Simulation summary

Within OFR2, Ga2AlBSb4 in No. 156 ((0001)-plane biaxial strain: -1%) is found to have a mean atomic volume of 25.5 Å³ per atom.

Within PBEsol, ZrNbGaC in No. 164 (ordering with P3m1 symmetry, 0% of pairs unlike) is found to have a mean atomic volume of 15.3 Å³ per atom.

Within r2SCAN, Sr2Mn3Bi2O2 in No. 139 is found to have a mean atomic volume of 20.8 Å³ per atom.

Within PET-OMAD-S+D3(BJ) (machine-learned potential), C9H5N in No. 2 ((001)-plane biaxial strain: +1.5%) is found to have a mean atomic volume of 10.6 Å³ per atom. Experiment gives unstrained C9H5N (P-1) a volume of 11.57 Å³/atom (173 K, diffraction).

Li2PdH4 in Cmce was studied in r2SCAN, where its mean atomic volume equals 8.7 Å³ per atom.

Cu4CdGe2S7 in No. 9 was studied in r2SCAN, where its mean atomic volume equals 19.1 Å³ per atom.

Within PBEsol, Y2ScInN4 in No. 119 is found to have a mean atomic volume of 13.2 Å³ per atom.

MgCdZn2Se4 in No. 121 was studied in CAM-B3LYP, where its mean atomic volume equals 25.3 Å³ per atom.

Within r²SCAN+SOC, Tl2PtCl6 in No. 225 is found to have a mean atomic volume of 26.4 Å³ per atom. Measurements on it find a volume of 25.79 Å³/atom (diffraction).

Within r²SCAN+rVV10, Bi6Zr9Te16 in P-1 is found to have a mean atomic volume of 32.3 Å³ per atom.

Within r²SCAN+rVV10, Cs3Ce2ThTe6 in No. 12 is found to have a mean atomic volume of 41.5 Å³ per atom.

NbRhZn in P-62m was studied in r2SCAN, where its mean atomic volume equals 15.0 Å³ per atom.

Within HSE06, Ba2Au2HfS5 in No. 12 is found to have a mean atomic volume of 24.4 Å³ per atom.

Within r2SCAN, Pt6AlGa in No. 225 (superlattice with 1/1 periodicity) is found to have a mean atomic volume of 14.8 Å³ per atom.

C6H4Br2O2Se in No. 7 (at p = 2 GPa) was studied in rVV10, where its mean atomic volume equals 12.3 Å³ per atom. In experiments on C6H4Br2O2Se (Pc) at ambient pressure, the volume is 13.96 Å³/atom (120 K, diffraction).

Ti2VMo2 in No. 166 was studied in r²SCAN+SOC, where its mean atomic volume equals 15.4 Å³ per atom.

Y4AlIn3O12 in No. 2 was studied in r2SCAN, where its mean atomic volume equals 12.3 Å³ per atom.

Pd7Au in No. 225 was studied in r2SCAN, where its mean atomic volume equals 15.3 Å³ per atom.

Within r2SCAN, Hf2Ta4Al3C3 in No. 15 is found to have a mean atomic volume of 14.9 Å³ per atom.

Within PBEsol, Ti2GeN in R-3m is found to have a mean atomic volume of 12.7 Å³ per atom.

Within r²SCAN+rVV10, BiTh3Te2 in No. 164 is found to have a mean atomic volume of 29.0 Å³ per atom.

Within r2SCAN, CuBe2 in Fddd is found to have a mean atomic volume of 9.1 Å³ per atom.

Fe2NiIrGe8 in No. 71 was studied in SevenNet-l3i5 (machine-learned potential), where its mean atomic volume equals 18.0 Å³ per atom.

Bi2WO6 in No. 136 was studied in r2SCAN, where its mean atomic volume equals 14.6 Å³ per atom. Experiment gives Bi2WO6 (Pca21) a volume of 13.53 Å³/atom (296 K, diffraction).

Within r2SCAN, Ag7Au11In2 in No. 164 is found to have a mean atomic volume of 17.8 Å³ per atom.

C5H3Br2Cl2HgN in P21/c was studied in r²SCAN+rVV10, where its mean atomic volume equals 17.0 Å³ per atom. When C5H3Br2Cl2HgN (P21/c) is measured, the volume is 17.93 Å³/atom (293 K, diffraction).

Within PET-OMat-S (machine-learned potential), ScSiGe in No. 63 is found to have a mean atomic volume of 17.8 Å³ per atom.

Within r2SCAN, W2FeB2 in No. 127 is found to have a mean atomic volume of 10.5 Å³ per atom.

RaU(PO4)2 in No. 15 was studied in r²SCAN+U, where its mean atomic volume equals 13.7 Å³ per atom.

Within r2SCAN, Hf2TiN3 in No. 194 is found to have a mean atomic volume of 11.0 Å³ per atom.

Within r2SCAN, Sc3Os3Ge2B in No. 174 is found to have a mean atomic volume of 15.1 Å³ per atom.

Pb2ZrTiO6 in P4/mmm was studied in rSCAN, where its mean atomic volume equals 13.2 Å³ per atom.